First-principles data

* As28Se28Ge26Te18 glass: r2SCAN with HSE06's shift (remark: a learned potential made the glass) refractive index at 1550 nm 3.404
* spinel CdIn2O4 [Fd-3m]: MGGAC theoretical band gap 1.86 eV
* Na3BiO3 [I-43m]: r²SCAN rms displacement along one axis at 0 K (Na) 0.063 Å, rms displacement along one axis at 0 K (Bi) 0.033 Å, rms displacement along one axis at 0 K (O) 0.064 Å
* Ca2SnO4 [Imma], Li on Ca's site, site 4e at 0 0.25 0.61, in the growth that favours it most: r2SCAN with HSE06 band edges (remark: further charges may be stable) formation energy with Fermi level in mid gap 0.99 eV
* double perovskite Sr2InSbO6: r²SCAN static dielectric constant 15.3 [observed: Sr2InSbO6 (cubic): static permittivity = 11 (at 1 MHz)]
* CsAu3Te2 [P-3m1]: r2SCAN + SOC valence spin splitting 0.00 meV, valence spin splitting coefficient α 0.00 eV Å, conduction spin splitting 0.00 meV, conduction spin splitting coefficient α 0.00 eV Å
* RhTe2 contact on Ge(110): r²SCAN interface energy 0.44 J/m²
* KBa2SbO5 [Immm]: GAM mean electron effective mass 0.46 electron masses
* Zr3CAs [Cmcm], (110) surface, 6.6 Å film: r²SCAN surface energy 2.21 J/m²
* BaOsO3 [Pm-3m]: HSE06 theoretical band gap 0.00 eV [observed: band gap = 0 eV (a metal, no gap)]
* Ba2Pd2Pt [Immm]: r²SCAN mean interband ε2 from 800 to 2500 nm 25
* V2Mo6Al [C2/m]: r²SCAN permittivity at 633 nm (ε1) -1.4, permittivity at 633 nm (ε2) 35
* Cs3AcU2Te6 [C2/m]: r2SCAN+rVV10 effective density of valence states at 300 K 7.6e+20 per cm³, distance to the next valence band of its spin 0.00 eV, distance to the valence top of the other spin 1.52 eV
* CoPtSe4 [P2/m]: r2SCAN+rVV10 exfoliation energy 40.5 meV/Å², exfoliation energy 154 meV/atom, layer states at Fermi level 0.56 per eV per atom, layer work function 5.76 eV, layer thickness between outermost nuclei 2.76 Å
* strontium molybdate(IV) [C2/m]: PET-MAD-S 1.6 (machine-learned potential) volume 12.5 Å³ per atom
* BaLaCuRuO6 [I-4]: r2SCAN+U energy above hull 31 meV/atom, density 7.02 g/cm³
* WPtGe [Pnma]: PET-MAD-S 1.6 (machine-learned potential) shear modulus (Hill average) 51.36 GPa, Young's modulus (Hill average) 143.4 GPa, Poisson's ratio (Hill average) 0.396, longitudinal speed of sound in a polycrystal 4.255 km/s, transverse speed of sound in a polycrystal 1.763 km/s, elastic Debye temperature 240.1 K
* LaZnFeTiO6 [Pc]: HSE06 theoretical band gap 3.80 eV
* Cs2AgPdCl5 [P4/mmm]: r2SCAN+rVV10 formation energy -1.49 eV per atom
* Bi2MnRuO8 [Cmmm]: r2SCAN+U volume 12.5 Å³ per atom
* Ag2InSbSe4 [Aem2]: PBEsol (remark: doubtful) hole mass (harmonic mean over directions) 0.840 m_e
* Cd5SSe3Te [Imm2]: PET-OMat-S (machine-learned potential) formation energy -0.58 eV per atom
* CrGa4 [Im-3m]: vdW-DF3-opt1 volume 17.4 Å³ per atom
* Mg2FeTaO6 [R3]: PBEsol+DMFT (remark: not the ground state) largest lasting moment of a d shell in the paramagnet 4.711 μB, largest instantaneous moment of a d shell 4.739 μB